Computed values

CuWO4 (space group P21/c)
functional: HSEsol
remark: not the ground state
calculated largest energy gap near the Fermi level: 1.902 eV
calculated energy separation between the highest filled and lowest empty states: 1.902 eV
maximum local spin moment: 0.771 Bohr magnetons
measured: CuWO4 (triclinic cuproscheelite, P-1): ordered moment 0.67 μB (for Cu); CuWO4 (triclinic, wolframite-related, P-1): band gap 2.3 eV (300 K, optical absorption)

γ-tungsten trioxide, substitutional tin impurity at the tungsten site (site 1 of 2), on 1 of 8 sublattice sites
functional: HISS
remark: doubtful
calculated largest energy gap near the Fermi level: 2.023 eV
M$_{tot}$ per cell: 2 Bohr magnetons
maximum local spin moment: 0.660 Bohr magnetons
measured: undoped WO3 (P21/c): band gap 2.7 eV (indirect)

tetragonal La$_{2}$GeMoO$_{8}$ (space group I-4, No. 82)
functional: r²SCAN+rVV10
calculated largest energy gap near the Fermi level: 2.874 eV
calculated energy separation between the highest filled and lowest empty states: 2.874 eV

ZnTeMoO6 (space group P21212), Ta substituting for Mo, 1 in 4
functional: HSE06+D3(BJ)
calculated largest energy gap near the Fermi level: 2.525 eV
calculated energy separation between the highest filled and lowest empty states: 0.924 eV
M$_{tot}$ per cell: 1 Bohr magnetons
maximum local spin moment: 0.203 Bohr magnetons